thiospinel Zr2CuS4 by DFT-r2SCAN => density 4.42 g/cm³, energy above competing phases -1 meV/atom, cohesive energy 5.42 eV/atom, states at Fermi level 0.40 per eV per atom
hexagonal Ga2Ti6B (P-62m) by DFT-r2SCAN => density 5.30 g/cm³, energy above competing phases 18 meV/atom, cohesive energy 4.93 eV/atom, states at Fermi level 0.89 per eV per atom
hexagonal Zn6Gd2Ge3 (P-62m) by DFT-PBE => density 7.53 g/cm³, energy above competing phases -15 meV/atom, cohesive energy 2.69 eV/atom, states at Fermi level 0.20 per eV per atom
monoclinic VTiSc3Si4 (P21) by DFT-PBE => density 3.82 g/cm³, energy above competing phases 56 meV/atom, cohesive energy 5.33 eV/atom, states at Fermi level 0.88 per eV per atom
rock-salt MgSe (Fm-3m) by r2SCAN+rVV10 => density 4.23 g/cm³, energy above competing phases -720 meV/atom, cohesive energy 3.73 eV/atom [experimental value: density = 4.21 g/cm³ (rock salt); MgSe (phase not stated): cohesive energy = 3.43 eV per atom (heats of formation)]
trigonal Ta2Ru3Ti (P-3m1) by DFT-PBEsol => density 13.11 g/cm³, mean distance to the nearest neighbour 2.673 Å, lattice constant a 4.398 Å, lattice constant c 5.391 Å, mean distance from the Ta site to its 8 nearest neighbours 2.696 Å
rhombohedral MgPSe3 (R-3) by DFT-PBE => density 3.47 g/cm³, energy above competing phases -77 meV/atom, cohesive energy 3.19 eV/atom
Ni3Sb2S2 (R-3c) by DFT-r2SCAN => density 6.66 g/cm³, energy above competing phases 71 meV/atom, cohesive energy 3.85 eV/atom, states at Fermi level 0.37 per eV per atom
rhombohedral Sn4As3 (R-3m) by DFT-r2SCAN => density 6.53 g/cm³, energy above competing phases 14 meV/atom, cohesive energy 3.15 eV/atom, states at Fermi level 0.28 per eV per atom
SeS2 (R-3m) by rev-vdW-DF2 => density 3.69 g/cm³, energy above competing phases 210 meV/atom
Hg2Zn2(SO4)3 (C2/c) by DFT-r2SCAN => density 4.81 g/cm³, energy above competing phases 38 meV/atom, cohesive energy 3.80 eV/atom
rock-salt yttrium monoselenide (Fm-3m) by DFT-PBEsol => density 6.054 g/cm³, mean distance to the nearest neighbour 2.845 Å, lattice constant a 5.690 Å, mean distance from the Se site to its 6 nearest neighbours 2.845 Å [experimental value: a = 5.75 Å (diffraction)]
CsBiP2S6 (P21) by r2SCAN+rVV10 => density 3.76 g/cm³, energy above competing phases -20 meV/atom, cohesive energy 3.54 eV/atom
orthorhombic Ac2SrTe3 (Immm) by r2SCAN+rVV10 => density 6.93 g/cm³, energy above competing phases 20 meV/atom, cohesive energy 4.69 eV/atom, states at Fermi level 0.45 per eV per atom
LaAgH2 (Cmcm) by DFT-r2SCAN => density 6.92 g/cm³, energy above competing phases 120 meV/atom, cohesive energy 3.31 eV/atom, states at Fermi level 0.38 per eV per atom
monoclinic lithium monoarsenide (P21/c) by DFT-r2SCAN => density 3.76 g/cm³, energy above competing phases -9 meV/atom, cohesive energy 2.80 eV/atom [experimental value: density = 3.77 g/cm³ (monoclinic, X-ray)]
ZrPtSi (Pnma) by DFT-r2SCAN => density 10.64 g/cm³, energy above competing phases -119 meV/atom, cohesive energy 6.58 eV/atom, states at Fermi level 0.09 per eV per atom
tetragonal rhodium dioxide (P42/mnm) by DFT-PBEsol => density 7.30 g/cm³, states at Fermi level 0.58 per eV per atom [experimental value: density = 7.2 g/cm³]
U2N2Se (P-3m1) by DFT-r2SCAN => density 10.81 g/cm³, energy above competing phases -135 meV/atom, cohesive energy 6.42 eV/atom, states at Fermi level 0.78 per eV per atom
monoclinic HgHo2O4 (C2/m) by DFT-r2SCAN => density 9.68 g/cm³, energy above competing phases -11 meV/atom
NaMgIn2 (P4/nmm) by DFT-r2SCAN => density 4.64 g/cm³, cohesive energy 2.05 eV/atom, states at Fermi level 0.277 per eV per atom
Ca2Mn3O8 (C2/m) by r2SCAN+U => density 4.13 g/cm³, energy above competing phases -53 meV/atom
klebelsbergite (Sb4O10SH2) by r2SCAN+rVV10 => density 4.73 g/cm³, energy above competing phases 6 meV/atom, cohesive energy 4.20 eV/atom [experimental value: density = 4.62 g/cm³ (klebelsbergite)]
rhombohedral tungsten carbide (R-3m) by DFT-r2SCAN => density 15.63 g/cm³, cohesive energy 7.91 eV/atom, states at Fermi level 0.177 per eV per atom [experimental value: WC (hexagonal, P-6m2): cohesive energy = 8.31 eV per atom (atomization energy from thermochemical data at 298 K); WC (α, hexagonal, P-6m2): density = 15.7 g/cm³ (293 K)]
cubic Pd3Ni20B6 (Fm-3m) by DFT-PBEsol => density 9.10 g/cm³, states at Fermi level 0.99 per eV per atom
monoclinic FeBrF (C2/m) by r2SCAN+rVV10 => density 4.63 g/cm³, energy above competing phases 68 meV/atom, cohesive energy 3.91 eV/atom
monoclinic CdPbOCl2 (P21/c) by DFT-r2SCAN => density 5.88 g/cm³, energy above competing phases 1 meV/atom, cohesive energy 3.25 eV/atom
tetragonal Cu6K3S7 (P-4m2) by DFT-r2SCAN => density 3.84 g/cm³, energy above competing phases 50 meV/atom, cohesive energy 3.52 eV/atom, states at Fermi level 0.62 per eV per atom
trigonal AlBiPbTe4 (P-3m1) by r2SCAN+rVV10 => density 6.50 g/cm³, cohesive energy 3.11 eV/atom, states at Fermi level 0.108 per eV per atom
hexagonal Bi2AuBa2Li (P-6m2) by DFT-HSE06 => density 7.49 g/cm³, energy above competing phases 2 meV/atom
tetragonal FeNa2RbO2 (I4/mmm) by DFT-r2SCAN => density 3.45 g/cm³, energy above competing phases 50 meV/atom, cohesive energy 3.46 eV/atom
SrCaSiO4 (P21/c) by DFT-r2SCAN => density 4.02 g/cm³, energy above competing phases 10 meV/atom, cohesive energy 6.15 eV/atom [experimental value: SrCaSiO4 (α'L, Pna21): density = 3.946 g/cm³ (X-ray density)]